When a-La0.57Hf0.43O1.71 is calculated with r2SCAN+rVV10 (remark: a learned potential made the glass), the mean Born charge (Hf) is 4.80 e, the mean Born charge (La) is 4.17 e and the mean Born charge (O) is -2.59 e.
When Mg2Ni3In3 [P63/mcm] is calculated with DFT-r2SCAN, the mean Bader charge (Mg) is 1.55 e, the mean Bader charge (Ni) is -1.11 e and the mean Bader charge (In) is 0.08 e.
We ran DFT-r2SCAN on NbNi4Pd [F-43m] and found that its theoretical band gap is 0.00 eV.
We ran r2SCAN and r2SCAN+rVV10 on BiAsN [Cm, #8] (remark: signs depend on the cell's orientation) and found that its Pockels coefficient (r51) is 0.36 pm/V, its Pockels coefficient (r42) is 0.10 pm/V, its Pockels coefficient (r23) is 0.10 pm/V and its Pockels coefficient (r13) is -0.08 pm/V.
We ran HSE06 + spin-orbit coupling on conduction electrons in SrIr2B2 [Fddd, #70] and found that its Seebeck coefficient at 900 K (doping 1e+18 per cm³) is 24 μV/K, its Seebeck coefficient at 900 K (doping 1e+19 per cm³) is 24 μV/K, its Seebeck coefficient at 900 K (doping 1e+20 per cm³) is 22 μV/K and its Seebeck coefficient at 900 K (doping 1e+21 per cm³) is -3 μV/K.
We ran DFT-r2SCAN on Y3CuSi2 [Pnma] and found that its electrons per atom (filled shells, Y 4d) is 2.0, its band centre from the Fermi level (filled shells, Y 4d) is -1.94 eV, its electrons per atom (filled shells, Cu 3d) is 9.6, its band centre from the Fermi level (filled shells, Cu 3d) is -3.62 eV, its electrons per atom (filled shells, Si 3p) is 3.3 and its band centre from the Fermi level (filled shells, Si 3p) is -2.19 eV.
When PdV2Se6 [C2/m] is calculated with r2SCAN+rVV10, the states at the Fermi level per eV per atom of its element (Pd 4d) is 0.15, the states at the Fermi level per eV per atom of its element (V 3d) is 0.57 and the states at the Fermi level per eV per atom of its element (Se 4p) is 0.13.
When a neutral V_O center in gadolinium molybdate [Pba2, #32] (O-rich chemical potential, lattice site 4c, frac. coords. [0.16, 0.16, 0.43]) is calculated with DFT-r2SCAN, the unrelaxed formation energy is 5.46 eV and the change of net moment is 0.0 μB.
We ran DFT-r2SCAN on Mn2FeGa [F-43m, #216] (-3% (001) biaxial strain) (remark: doubtful) and found that its density is 7.876 g/cm³, its mean distance to the nearest neighbour is 2.530 Å, its shortest distance from Mn to its first shell of neighbours is 2.530 Å, its longest distance from Mn to its first shell of neighbours is 2.530 Å and its strain normal to the (001) plane is 5.722 %.
We ran DFT-r2SCAN on MgRhPdCu [F-43m] and found that its interband ε2 (3 eV) is 10 and its interband ε2 (5 eV) is 4.9.
When Rh3Si4 [Pnma, #62] is calculated with DFT-PBEsol, the highest phonon energy is 58 meV.
When Fm-3m Ni(110) covered by Pnma SrZrO3(001) is calculated with r2SCAN+rVV10 (remark: this method missed its lab check), the static permittivity of the film's bulk crystal along the normal is 31.2 and the electronic permittivity of the film's bulk crystal along the normal is 4.29.
We ran r2SCAN+rVV10 with HSE06 band edges on a Cd_Zn center in Cd2ZnSe3 [Imm2, #44] (in the growth limit that most favours this defect) and found that its formation energy with Fermi level in mid gap is 0.02 eV.
When CoPdAu2Sn4 [C2/m, #12] is calculated with MACE-MPA-0 (machine-learned potential), the shear modulus (Hill average) is 30.75 GPa, the Young's modulus (Hill average) is 82.86 GPa, the Poisson's ratio (Hill average) is 0.347, the longitudinal speed of sound in a polycrystal is 3.588 km/s, the transverse speed of sound in a polycrystal is 1.735 km/s and the elastic Debye temperature is 210.4 K.
When Ba2Cu6GaAl [R-3m, #166] is calculated with DFT-r2SCAN, the formation energy is -0.10 eV/atom.
Experimentally, C12H12O4 (C2/m) has a volume of 9.20 Å³/atom (293 K, diffraction). We ran r2SCAN+rVV10 on C12H12O4 [C2/m] and found that its volume is 8.6 Å³/atom.
We ran DFT-r2SCAN on Zr2TiNiPd3As4 [Pm] and found that its quadrupole coupling size (Ni) is 14.3 MHz and its highest NQR line (Ni) is 7.19 MHz.
We ran r2SCAN + spin-orbit coupling on p-type transport in thorium(IV) phosphide [I-43d, #220] (remark: The undoped crystal's own electrons and holes change the coefficient by 10 μV/K or more up to 10¹⁹ per cm³ at 600 K and up to 10²⁰ at 900 K, and the second set's often at heavier doping and lower temperature too. Those values, of which some even have their sign reversed, hang on the gap, and on giving electrons and holes the same relaxation time. r2SCAN usually makes a gap too narrow. HSE06 gives these bands a gap of 0.55 eV) and found that its highest power factor over relaxation time (300 K) is 23 ×10¹⁰ W/(m K² s), its highest power factor over relaxation time (600 K) is 56 ×10¹⁰ W/(m K² s) and its highest power factor over relaxation time (900 K) is 80 ×10¹⁰ W/(m K² s).
We ran DFT-r2SCAN on Cs2SiP2 [Ibam] and found that its density is 3.53 g/cm³, its energy above competing phases is -119 meV/atom and its cohesive energy is 3.18 eV/atom.
When HfMo3Mn8 [P3m1, #156] is calculated with DFT-r2SCAN, the formation energy is 0.03 eV/atom.
When a neutral V_Al center (next to 10 Al and 2 Ni) in NiAl8 [I4/mmm, #139] (simulation box of 27 atoms) is calculated with DFT-r2SCAN (remark: doubtful), the density of states within about 0.4 eV of the Fermi level is 0.437 states/eV per atom.
When TiVN2 [P4/mmm] is calculated with DFT-r2SCAN, the elastic constant (C11) is 520 GPa, the elastic constant (C12) is 189 GPa, the elastic constant (C13) is 126 GPa, the elastic constant (C33) is 623 GPa, the elastic constant (C44) is 175 GPa and the elastic constant (C66) is 242 GPa.
We ran r2SCAN+U+rVV10 on C6H12N2NiO6 [P2_1, #4] and found that its field gradient Vzz (Ni) is 11.9 ×10²¹ V/m², its field gradient's asymmetry (Ni) is 0.14, its quadrupole coupling size (Ni) is 46.4 MHz and its highest NQR line (Ni) is 23.3 MHz.
We ran r2SCAN + spin-orbit coupling on conduction electrons in Ge3Si13 [P1, #1] (remark: The undoped crystal's own electrons and holes change the coefficient by 10 μV/K or more up to 10¹⁹ per cm³ at 900 K, and the second set's often at heavier doping and lower temperature too. Those values hang on the gap, and on giving electrons and holes the same relaxation time. r2SCAN usually makes a gap too narrow. HSE06 gives these bands a gap of 1.07 eV) and found that its highest power factor over relaxation time (300 K) is 16 ×10¹⁰ W/(m K² s), its highest power factor over relaxation time (600 K) is 38 ×10¹⁰ W/(m K² s) and its highest power factor over relaxation time (900 K) is 63 ×10¹⁰ W/(m K² s).